- monoclinic Rb2Tl2Te3 (C2/m): r2SCAN+rVV10 average Bader charge of Rb 0.80 e, average Bader charge of Tl 0.37 e, average Bader charge of Te -0.78 e
- cubic ScMgNiCu (F-43m): r2SCAN meta-GGA average Bader charge of Sc 1.50 e, average Bader charge of Mg 1.54 e, average Bader charge of Ni -1.62 e, average Bader charge of Cu -1.42 e
- tetragonal SrNi4Si6 (I-42m): r2SCAN meta-GGA Vzz at the Sr nucleus 8.00 ×10²¹ V/m², asymmetry parameter of the electric field gradient at Sr 0.00, Sr NQCC (absolute value) 59.0 MHz, highest Sr NQR frequency 9.83 MHz, Vzz at the Ni nucleus -1.65 ×10²¹ V/m², asymmetry parameter of the electric field gradient at Ni 0.95
- monoclinic Y4MgS7 (Cm): the Bethe-Salpeter equation for an X-ray absorption spectrum (on r2SCAN's bands) (remark: at one of S's 7 sites) Bethe–Salpeter S 1s photoabsorption cross section at the lowest-energy peak 0.16 Mb
- orthorhombic K3NO4 (Pnma): r2SCAN meta-GGA Pugh's ratio B/G 1.99, longitudinal sound velocity 5.13 km s⁻¹, transverse wave speed cT 2.81 km s⁻¹, mean sound velocity vm 3.14 km s⁻¹, T_Debye 376 K, amorphous limit of the lattice thermal conductivity 0.97 W m-1 K-1
- RbNaHgF6 (P312): r2SCAN meta-GGA incompressibility 22 GPa
- In2SbS (P4/mmm): TM calculated band gap Eg 0.00 eV
- NiP4O11 (P21/c): r2SCAN+U rate of change of the band gap with pressure 39.0 meV/GPa, calculated hydrostatic deformation potential of the gap (dE_g/dlnV) -1.27 eV, calculated slope of the minimum direct gap vs. ln(V/V0) -1.20 eV, logarithmic derivative of the magnetic moment with respect to volume -0.02, bulk modulus 32.6 GPa
- monoclinic K2Tl2Te2Se (C2/m): r2SCAN+rVV10 ratio of absorption cross-section to particle volume for a small sphere suspended in water at wavelengths of 400 to 700 nm 20 μm²/μm³, ratio of absorption cross-section to particle volume for a small sphere suspended in water at wavelengths of 700 to 1350 nm 2.4 μm²/μm³
- L12 VCo3, antimony replacing cobalt, substitution level 1/24: DFT-LDA density of states within about 0.4 eV of the Fermi energy 0.981 states/eV per atom
- LaCuP (P63/mmc): r2SCAN meta-GGA (remark: doubtful: the average over energy may be far from the value at the Fermi level itself, and can even change the other way) density of states within about 0.2 eV of the Fermi energy 0.699 states/eV per atom
- CuAu-I-type PtMn, +1.6% uniaxial deformation along [001]: r2SCAN meta-GGA calculated band gap Eg 0.00 eV [measured: unstrained PtMn (P4/mmm): band gap 0 eV (metallic, no gap)]